{"formula": "Y2In2S", "sg": "R-3m", "case": "ε_biax = -1% in the (0001) plane", "xc": "DFT (r2SCAN)", "lowest optical phonon at the zone centre (negative if imaginary) [cm⁻¹]": 48.90}
{"formula": "Nb3Pt2", "sg": "I4/mmm", "xc": "hybrid DFT (HSE06)", "lowest optical phonon at the zone centre (negative if imaginary) [cm⁻¹]": 75.89}
{"formula": "Lu3GaInN5", "sg": "Imm2", "xc": "DFT (r2SCAN)", "lowest optical phonon at the zone centre (negative if imaginary) [cm⁻¹]": -185.2}
{"formula": "lithium hydride (LiH)", "sg": "R3m", "case": "-4.5% biaxial strain in (0001), no Poisson relaxation", "xc": "r2SCAN+D4", "lowest optical phonon at the zone centre (negative if imaginary) [cm⁻¹]": 240.4, "mean electronic relative permittivity": 3.852, "long-wavelength refractive index (mean over directions)": 1.962, "birefringence (extraordinary less ordinary index)": 0.038, "experiment": "unstrained LiH (Fm-3m): electronic permittivity = 3.61, refractive index = 1.9847 (at 589.2 nm, 298 K, prism refraction)"}
{"formula": "TiPtS2Se2", "sg": "P-3m1", "xc": "r2SCAN+D3(BJ)", "lowest optical phonon at the zone centre (negative if imaginary) [cm⁻¹]": 33.05}
{"formula": "Zr5Co", "sg": "P4/mmm", "case": "+4.5% shear strain between [100] and [001]", "xc": "EAM (force field)", "lowest optical phonon at the zone centre (negative if imaginary) [cm⁻¹]": 72.23}
{"formula": "YCdNS", "sg": "R-3m", "xc": "r2SCAN+D3(BJ)", "lowest optical phonon at the zone centre (negative if imaginary) [cm⁻¹]": 47.46}
{"formula": "HfMnPtRh", "sg": "F-43m", "xc": "DFT (PBEsol)", "lowest optical phonon at the zone centre (negative if imaginary) [cm⁻¹]": 100.5}